Simulation summary

DFT (r2SCAN) predicts that hexagonal MgHf₃B₈ (P6/mmm, hexagonal) has a net magnetic moment of 0.0 μB per atom.
r2SCAN+U+rVV10 gives monoclinic KCoIrCl₆ (C2, monoclinic) a net magnetic moment of 0.3 μB per atom.
MS-B86bl predicts that cubic VFe₃ (Pm3̄m, cubic) (remark: doubtful) has a net magnetic moment of 1.2 μB per atom.
r2SCAN+rVV10 gives monoclinic Na₂CeHfTe₄ (P2/m, monoclinic) a net magnetic moment of 0.0 μB per atom.
DFT (r2SCAN) predicts that Li5Ga6 (Cmmm) has a net magnetic moment of 0.0 μB per atom.
DFT (r2SCAN) predicts that Li2Cu2ZrSe4 (C2/m) has a net magnetic moment of 0.0 μB per atom.
DFT (r2SCAN) predicts that SrSc5Ru4 (P4/nmm) has a net magnetic moment of 0.0 μB per atom.
OFR2 predicts that RbCrSe2 (R-3m) (on the lattice of CsCrSe2) has a net magnetic moment of 0.8 μB per atom.
HISS gives orthorhombic Fe₅Ag₃PtNi (Pmm2, orthorhombic) a net magnetic moment of 1.7 μB per atom.
optB86b-vdW gives ilmenite-type sodium manganese trichloride (+3% biaxial strain in the (11-20) plane, other dimensions held) a net magnetic moment of 1.0 μB per atom.
PBEsol+SOC gives the (100) surface of U2Pt2In (P4/mbm) (7.7 Å film) (remark: not the ground state) a net magnetic moment of 0.8 μB per atom.
DFT (PBEsol) gives monoclinic Fe₂Pd₂Ni₅ (C2/m, monoclinic) a net magnetic moment of 1.1 μB per atom.
DFT (r2SCAN) predicts that orthorhombic MnFe₃Al₂ (Cmmm, orthorhombic) has a net magnetic moment of 1.7 μB per atom.
r2SCAN+rVV10 predicts that trigonal Hf₃VC₂Si₂ (P3m1, trigonal) has a net magnetic moment of 0.1 μB per atom.
DFT (r2SCAN) gives monoclinic Ag₃AmF₈ (C2/m, monoclinic) a net magnetic moment of 0.0 μB per atom.
hybrid DFT (HSE06) predicts that C10H10FeN4O10 (P-1) (at 1.5 GPa) has a net magnetic moment of 0.1 μB per atom.
DFT (PBEsol) gives tetragonal IrRh₂Co₄Ni (I4/mmm, tetragonal) a net magnetic moment of 0.9 μB per atom.
DFT (r2SCAN) gives full-Heusler Co₂TiGe a net magnetic moment of 0.5 μB per atom. As measured, Co2TiGe (Fm-3m) has a saturation moment per atom of 0.485 μB (L2_1 Heusler, 5 K, SQUID magnetometry).
r2SCAN+rVV10 gives orthorhombic CsScGeS₄ (I222, orthorhombic) a net magnetic moment of 0.0 μB per atom.
DFT (r2SCAN) predicts that tetragonal MnAl (manganese aluminum) (P4/mmm, tetragonal) has a net magnetic moment of 1.3 μB per atom.
DFT (r2SCAN) predicts that beta-NiZn (Pm3̄m, cubic) has a net magnetic moment of 0.1 μB per atom.
DFT (r2SCAN) predicts that hexagonal Sc₄GaC₂S (P6̄m2, hexagonal) has a net magnetic moment of 0.0 μB per atom.
DFT (r2SCAN) gives tetragonal KAu₃Tl₄ (P4/mmm, tetragonal) a net magnetic moment of 0.0 μB per atom.
DFT (PBEsol) gives Fe3Co4Si (I4/mmm) a net magnetic moment of 1.7 μB per atom.